Computed values

Formula, Symmetry, System, Method, Remark, Result, lab value
LiTiF5, "C2/c, no. 15", interstitial H (H_i), DD-RSH-CAM, -, ε(+1/0) − E_v 7.71 eV; ε(0/-1) − E_v 10.19 eV, -
K2CoI5, I4mm, -, r²SCAN+U+rVV10, -, Fermi-level density of states g(E_F) in the presence of SOC 0.14 per eV per atom, -
a-SiSbSe (atomic ratio Si:Sb:Se = 14:15:71), -, -, r²SCAN+rVV10, a learned potential made the glass, density 4.252 g/cm^3; Young's modulus of elasticity 14.764 GPa; mean coordination 2.473; avg. bond length 2.433 Å; formation energy per atom -0.220 eV atom⁻¹, -
Ag2Al3, "R-3m, no. 166", -, r²SCAN, -, unscreened Drude ħω_p 6.89 eV; lowest principal unscreened plasma frequency 5.37 eV; lowest plasmon energy ħω_pl 12.49 eV; −ε_1/ε_2 at 633 nm 1.1; absorptance averaged over the solar spectrum in the opaque limit 21 %; visible light transmission (VLT) through a 10 nm film 17 %, -
OsAl, -, "(110) thin film, thickness ≈ 11 Å, Ir substituted for the outermost Os", HSE, -, N(E) within ~0.2 eV of E_F 0.470 states/eV per atom, -
TaAl, "Cmcm, no. 63", -, r²SCAN, -, lowest ω_opt(Γ) (< 0 if imaginary) 61.45 cm⁻¹, -
BaSbO3, "C2/m, no. 12", -, GGA-PBEsol, -, computed band gap E_g 0.64 eV, "BaSbO3 (breathing-distorted cubic perovskite, Fm-3m): smallest direct gap = 2.54 eV (powder, 300 K, diffuse reflectance spectroscopy)"
Cu6GeWS8, "P6_3mc, no. 186", at a temperature of 600 K, r²SCAN, -, percentage ratio of third-order to harmonic forces under classical thermal sampling 28; percentage contribution of four-phonon processes to the scattering of heat-carrying phonons 19; wave-like tunneling share of κ_L in percent 7, -
SrFe2I8, "C2/m, no. 12", -, r²SCAN+U+rVV10, -, volume per atom 42.8 Å3/atom, -
CuMnP2Se6, C2, -, r²SCAN+rVV10, -, volume per atom 22.6 Å3/atom, -
monoclinic HfO2, "P2_1/c, no. 14", complex of a Nb substitutional on Hf and a S substitutional on O (Nb_Hf–S_O), HSE, a level of Nb_Hf–S_O may be missing, metastable ε(+3/+2) − E_v 2.24 eV; metastable E_c − ε(+3/+2) 3.45 eV; metastable ε(+2/+1) − E_v 1.28 eV; metastable E_c − ε(+2/+1) 4.40 eV, -
NaGaWO5, "C2/c, no. 15", -, r²SCAN, -, n-type DOS effective mass 1.1 m_0; effective density of states in the conduction band at room temperature 2.9e+19 cm⁻³; energy separation to the next conduction band 0.19 eV; hole eff. mass 4.0 m_0; valence-band density-of-states effective mass 4.5 m_0; valence band effective density of states N_v at room temperature 2.4e+20 cm⁻³, -
HgZnCoF6, "P-31c, no. 163", -, r²SCAN+U, -, hull distance 26 meV per atom; density 6.12 g/cm^3; energy of formation including the spin-orbit interaction -2.165 eV atom⁻¹, -
tetragonal SrHfO3, "I4/mcm, no. 140", O self-interstitial (O_i), HSE, "The perfect crystal gains by a distortion that a defect or a carrier set off in another calculation, so it is probably unstable at 0 K, and these numbers are for the undistorted form", ε(+2/+1) − E_v 0.39 eV; E_c − ε(+2/+1) 5.34 eV; ε(+1/0) − E_v 0.54 eV; E_c − ε(+1/0) 5.18 eV; ε(0/-2) − E_v 2.59 eV; E_c − ε(0/-2) 3.13 eV, -
K2PtH4, "P4_2/mnm, no. 136", "(100) slab, film thickness 5.6 Å", HSE, -, slab thickness between the outermost nuclei 4.850 Å; shortest interatomic distance d_min 1.641 Å, -
Pbcn Mo2C(101) on R-3m RbHoO2(0001), -, -, r²SCAN+rVV10, -, shortest interatomic distance across the interface 3.46 Å; interfacial dipole energy 2.93 eV, -
Pb2CdO2Cl2, "C2/m, no. 12", -, r²SCAN+rVV10, -, stiffness coefficient c44 20.8 GPa; stiffness coefficient c55 7.7 GPa; stiffness coefficient c66 20.6 GPa; stiffness coefficient c15 -2.6 GPa; stiffness coefficient c25 -4.6 GPa; stiffness coefficient c35 -5.9 GPa, -
RbAgSn, I4/mmm, -, r²SCAN, -, shear modulus of elasticity 12 GPa; Young's modulus of elasticity 30 GPa, -
MnRuP4, "P2/m, no. 10", -, GGA-PBEsol, -, net magnetization 0.16 μB per atom, -
Cs2HgPo2, "C2/m, no. 12", +0.5% axial strain in the [001] direction, PBEsol+D3, -, computed band gap E_g 0.74 eV, -
Bi3InSb2Te9, Cm, -, SevenNet-0+D3(BJ) (machine-learned potential), -, lowest ω_opt(Γ) (< 0 if imaginary) 29.44 cm⁻¹, -
Y3ZrAg2, "P4/mmm, no. 123", -, r²SCAN, -, formation energy -0.16 eV atom⁻¹, -
BaLaAuTe3, "Pnma, no. 62", -, r²SCAN+rVV10, -, m_e*[010] 0.43 m_0; effective mass of electrons along the crystallographic a axis 1.1 m_0; electron effective mass along [001] 1.5 m_0, -
Au3NbTe4, P-43m, F on Te's site, r²SCAN+rVV10 with HSE06 band edges, -, ε(+1/0) − E_v 0.92 eV; E_c − ε(+1/0) 0.65 eV; ε(0/-1) − E_v 1.10 eV; E_c − ε(0/-1) 0.47 eV, -